Mo4Tc6O27 [P-3m1] was studied in r²SCAN+U, where its volume equals 18.9 Å³ per atom.
Within HSE06 hybrid DFT, CsAu3Te2 [P-3m1, trigonal] is found to have a calculated least direct gap of 2.70 eV, a calculated band gap with spin-orbit coupling of 2.28 eV and a calculated least direct gap with spin-orbit coupling of 2.39 eV.
Cd3Hg2Zn3S8 [P3m1, trigonal] (biaxially strained by -2% in the (0001) plane) was studied in PET-MAD-S 1.6+D3(BJ) (machine-learned potential) (remark: without LO-TO splitting), where its highest zone-center phonon equals 351 cm⁻¹.
Within r2SCAN meta-GGA, Ti3Se4 [P63/m, hexagonal] is found to have a formation energy of -1.37 eV per atom.
Within r²SCAN+rVV10 shifted to the HSE06 gap, Rb3SmP2S8 [P21, monoclinic] is found to have a refractive index at 589 nm (at 38° from c) of 2.12, a refractive index at 589 nm (along b) of 2.16 and a refractive index at 589 nm (at 38° from a) of 2.20.
Dy on In2AsP(110) was studied in r²SCAN with HSE06 band edges (remark: this method failed a lab check: a barrier's change between two contacts on one III–V crystal; this method failed a lab check: a barrier's change between two nitrides or other such compounds on Si or Ge; 4f levels left out), where its electron barrier equals -0.19 eV and its hole barrier equals 0.94 eV.
Cu2SiTe3 [Cc] was studied in r²SCAN+rVV10, where its bulk over shear modulus equals 2.14, its longitudinal sound speed equals 4.15 km/s, its transverse sound speed equals 2.22 km/s, its mean sound speed equals 2.48 km/s, its Debye temperature equals 251 K and its minimum lattice thermal conductivity equals 0.55 W/(m K).
Within r2SCAN meta-GGA, a Br dopant on a Se site (site 1 of 2) in Pb7S2Se3Te2 [P-1, triclinic] (1 of 6 replaced) is found to have a substitution energy of 0.09 eV.
Within r²SCAN+rVV10, KCdZnCl5 [C2/c] is found to have a hole mass (at 3° from c) of 1.5 m_e, a hole mass (along b) of 19 m_e and a hole mass (at 3° from the normal to the bc plane) of 21 m_e.
C5H16Cl2MgO9P2 [P-1, triclinic] was studied in r²SCAN+rVV10, where its volume equals 9.9 Å³ per atom. As measured, it has a volume of 10.32 Å³/atom (120 K, diffraction).
Within r²SCAN with HSE06 band edges, a N dopant on a Se site in Mg2Zn3SeS4 [I-4m2, tetragonal] (at the chemical potential limit most favorable to the defect) (remark: further charges may be stable) is found to have a formation energy with Fermi level in mid gap of 1.46 eV.
Within r²SCAN+rVV10, Ag14Mg2Te9 [P-1] is found to have an energy above hull of 56 meV/atom, a cohesive energy of 3.00 eV/atom, a density of 7.08 g/cm³ and a formation energy with spin-orbit coupling of -0.170 eV/atom.
BaSrCu2Ge2 [P-3m1] was studied in r2SCAN meta-GGA, where its elastic constant (C11) equals 94.1 GPa, its elastic constant (C12) equals 55.4 GPa, its elastic constant (C13) equals 29.6 GPa, its elastic constant (C33) equals 80.5 GPa, its elastic constant (C44) equals 27.5 GPa and its elastic constant (C14) equals 1.3 GPa.
A 2D sheet of CaSn2S5 [Pmmn, orthorhombic] (layer count 3) was studied in rVV10, where its cleavage energy equals 0.31 J/m².
Within r2SCAN meta-GGA, TmZn12 [I4/mmm, tetragonal] is found to have an absorption of a small sphere in water (400 to 700 nm) of 7.9 μm²/μm³ and an absorption of a small sphere in water (700 to 1350 nm) of 3.8 μm²/μm³.
A neutral Cu vacancy in Cu3MgFe2O8 [R-3m, rhombohedral] (copper chemical potential at its upper limit) was studied in r²SCAN+U, where its unrelaxed formation energy equals 3.92 eV and its change of net moment equals -1 μB.
Within BLYP, cubic perovskite strontium titanate is found to have an isotropic shear modulus of 103 GPa, an isotropic Young's modulus of 254 GPa, an isotropic Poisson's ratio of 0.238, an elastic constant C11 of 290 GPa, an elastic constant C12 of 96.7 GPa and an elastic constant C13 of 96.7 GPa. When it is measured, the shear modulus is 116.8 GPa, the Young's modulus is 285 GPa, the Poisson's ratio is 0.23, the C11 is 315.6 GPa (single crystal, 300 K) and the C12 is 102.5 GPa (single crystal, 293 K, ultrasonic).
Within HSE06 hybrid DFT, CV2 [P-3m1] (+3% uniaxial strain along [0001]) is found to have a lowest optical phonon at the zone centre (negative if imaginary) of 198.6 cm⁻¹.
A Cu antisite on the Ta site in AgCu2TaSe4 [P-42m, tetragonal] (at the chemical potential limit most favorable to the defect) was studied in r²SCAN+rVV10 with HSE06 band edges, where its formation energy with Fermi level at valence band top (charge -2) equals 4.67 eV, its formation energy with Fermi level at valence band top (charge -3) equals 6.93 eV and its formation energy with Fermi level at valence band top (charge -4) equals 9.82 eV.
Ag2GeTe3 [Cc, monoclinic] was studied in r²SCAN+rVV10, where its density equals 6.09 g/cm³, its energy above competing phases equals 13 meV/atom and its cohesive energy equals 3.04 eV/atom.
Within r²SCAN+rVV10, LaRu2(110) [Fd-3m]/GaSb(110) [F-43m] is found to have a shortest distance across of 2.35 Å and an interface dipole of -0.713 eV.
NbCo9Al2 [P4/mmm, tetragonal] was studied in r²SCAN+SOC, where its orbital moments (spins along c, Al) equals -0.002 μB and its orbital moments (spins along a, Al) equals -0.002 μB.
SrCaPt2Sn4 [Amm2, orthorhombic] was studied in r2SCAN meta-GGA, where its shear modulus equals 27.2 GPa, its Young's modulus equals 71.6 GPa, its Poisson ratio equals 0.32, its density equals 8.54 g/cm³, its hydrostatic bulk modulus equals 61.4 GPa and its universal anisotropy index equals 1.3.
Y11Zn4Al9 [Cmmm, orthorhombic] was studied in r2SCAN meta-GGA, where its unscreened plasma energy of free electrons equals 2.45 eV, its least unscreened plasma energy over polarisations equals 1.65 eV, its lowest plasmon equals 13.73 eV, its sunlight absorbed by an opaque piece equals 43 %, its daylight through a 10 nm film equals 21 % and its width of hyperbolic range equals 0.00 eV.